DFT results

crystal & symmetry & system & method & remark & result & experimental value \\
\hline
Al4S2SiSn & I-4 & - & mBEEF & - & computed energy gap 1.21 eV & - \\
Ge2SeTe & Pm & valence-band holes & HSE06+SOC & - & Seebeck coefficient α for a doping density of 1e+18/cm³ at 600 K 88 μV K⁻¹; Seebeck coefficient α for a doping density of 1e+19/cm³ at 600 K 207 μV K⁻¹; Seebeck coefficient α for a doping density of 1e+20/cm³ at 600 K 160 μV K⁻¹ & - \\
Cs5P5Se12 & P-4 & - & PBE0 & - & volume per atom 35.7 Å³/atom & volume 33.46 Å³/atom (292 K, diffraction) \\
Co6TaTi & Fm-3m & double counting: fixed, bands: r2scan, kelvin: 600 & r2SCAN+DMFT at 600 K with a fixed double counting & - & magnetic-ion contribution to the states at the poorer edge of the DMFT gap (0 if there is no gap or a wide band sets it) 0.00 % & - \\
C4MoNbZr2 & R3m & - & DFT (r2SCAN) & - & heat of formation -0.63 eV atom⁻¹ & - \\
Br6Cu2Sn & R-3 & at 4 GPa & optB88-vdW & - & volume per atom 24.6 Å³/atom & - \\
amorphous Al3O3N & - & interstitial O, mean over sites & hybrid DFT (HSE06) & this method failed its lab check in oxides; a learned potential made the glass & transition level ε(0/-2) measured from the VBM 2.08 eV; transition level ε(0/-2) measured down from the CBM 2.49 eV & - \\
C17H15N3O4S & P-1 & F on O's site, site 2i at 0.48 0.56 0.74 & r2SCAN+rVV10 with HSE06 band edges & - & number of unpaired electrons in the +1 charge state 0.00; number of unpaired electrons in the 0 charge state 1; number of unpaired electrons in the -1 charge state 0.00 & - \\
Al2Cu2S3Se & C2 & +2% uniaxial strain along [010], other dimensions held & DFT-PBEsol & - & elastic strain energy 2.641 meV atom⁻¹; uniaxial stress (tension positive) 2.229 GPa & - \\
barium manganese niobate & P-3m1 & - & r2SCAN+U & - & rms displacement of O along c at 298 K 0.092 Å; rms displacement of O perpendicular to c at 298 K 0.092 Å & - \\
Ca2Rh & C2/m & - & DFT (r2SCAN) & - & Ca 3d partial density of states at the Fermi level per eV per Ca atom 0.29; Rh 4d partial density of states at the Fermi level per eV per Rh atom 0.32 & - \\
silver gallium ditelluride & R3m & - & HSE06+D3 & - & mass per unit volume 6.83 g cm⁻³; signed distance to the hull of all other phases (positive above) 177 meV atom⁻¹ & AgGaTe2 (chalcopyrite, I-42d): density 6.08 g/cm³ (298 K) \\
Ca4FeO5 & C2/m & - & r2SCAN+U & - & heat of formation -2.90 eV atom⁻¹ & - \\
Al3NZr3 & Fd-3m & (111) surface plane & DFT (r2SCAN) & - & surface energy per unit area 1.70 J m⁻² & - \\
Br9CaPb2Rb3 & P-3m1 & - & r2SCAN+rVV10 shifted to the HSE06 gap & - & refractive index extrapolated to infinite wavelength 1.88; electronic contribution to the dielectric constant 3.55; refractive index at 589 nm 1.96; zero-frequency electronic birefringence Δn(0) 0.009; birefringence value (Δn) at λ = 589 nm 0.010; Abbe value 15 & - \\
HfZr2Al4C6 & R-3m & - & DFT (r2SCAN) & - & Fermi-level density of states g(EF) in the presence of SOC 0.14 per eV per atom; cohesive energy including spin-orbit coupling 6.54 eV atom⁻¹ & - \\
In2Se3-tet on MgPSe3 & - & - & r2SCAN+rVV10 with HSE06 band edges & this method failed a lab check: barrier for holes & valence band lineup (MgPSe3 measured from In2Se3-tet) -1.101 eV & - \\
GaInIrSr & R3m & - & DFT (r2SCAN) & - & CIELAB lightness L* 80; CIELAB a* 1; yellowness (b*) 1; metric chroma C*ab 2 & - \\
La5N9Si3 & Cmce & - & DFT (r2SCAN) & - & NN Si–N separation 1.71 Å; NN La–N separation 2.41 Å & - \\
ZnIn4P4S & R3m & - & r2SCAN+rVV10 & - & hull distance 38 meV atom⁻¹; cohesive energy 3.39 eV atom⁻¹; mass per unit volume 4.63 g cm⁻³ & - \\
C20H18CdN2O10 & P-1 & - & r2SCAN+rVV10 & - & per-atom electron population of the occupied C(2p) states 2.5; band center ε_2p − E_VBM of occupied C states -6.11 eV; per-atom electron population of the occupied O(2p) states 4.8; band center ε_2p − E_VBM of occupied O states -4.58 eV & - \\
gallium(II) selenide & Pnnm & (110) surface plane & r2SCAN+rVV10 & - & VBM depth below vacuum 6.11 eV & GaSe (P-6m2): surface ionisation energy 5.4 eV (ultraviolet photoemission in ultrahigh vacuum) \\
xieite (iron(II) chromite) & - & - & r2SCAN+U & - & separation of the two highest valence bands in the VBM spin channel 0.00 eV & - \\
RuTa2V & P4/mmm & - & DFT (r2SCAN) & - & Ta 5d partial density of states at the Fermi level per eV per Ta atom 0.24; V 3d partial density of states at the Fermi level per eV per V atom 0.73; Ru 4d partial density of states at the Fermi level per eV per Ru atom 0.26 & - \\
AlBiCu2Se4 & I-42m & - & r2SCAN shifted to the HSE06 gap+SOC & - & computed absorption edge offset above Eg 0.77 eV; absorption threshold for vertical transitions at α = 10 μm⁻¹ 1.60 eV; optical absorption coefficient for vertical transitions at a wavelength of 589 nm 19 per μm; η_max of an ideal 0.5 μm thick solar cell (direct transitions only) 7.9 % & - \\
1L-ZrNCl/1L-GeSe & - & - & r2SCAN+rVV10 with HSE06 band edges & unreliable, as it has next to no gap & conduction band lineup (ZrNCl measured from GeSe) -1.358 eV & - \\
Ca2Ir2Cu & Immm & 193Ir Mössbauer spectrum & DFT (r2SCAN) & - & isomer shift at Ir nuclei with respect to a metallic Ir absorber 2.11 mm/s & - \\
Co3Ni & Pmmn & - & SevenNet-l3i5 (machine-learned potential) & - & compression modulus 147 GPa & - \\
AgCuSc2Sn2 & P3m1 & - & DFT (r2SCAN) & - & Fermi-level density of states g(EF) in the presence of SOC 0.16 per eV per atom & - \\
Na4Pu3Se8U & R-3m & - & r2SCAN+rVV10 & - & magnitude of the U spin magnetic moment with spin-orbit coupling 2.38 μ_B; magnitude of the Pu spin magnetic moment with spin-orbit coupling 4.71 μ_B; total spin magnetic moment with spin-orbit coupling 17.45 μB per formula unit & - \\
aluminium tantalate & F-43m & - & DFT (LDA) & - & volume per atom 23.2 Å³/atom & AlTaO4 (C2/m): volume 11.73 Å³/atom (diffraction) \\
BaHgI2O2Pb & Cm & - & hybrid DFT (HSE06) & - & computed energy gap 3.40 eV & - \\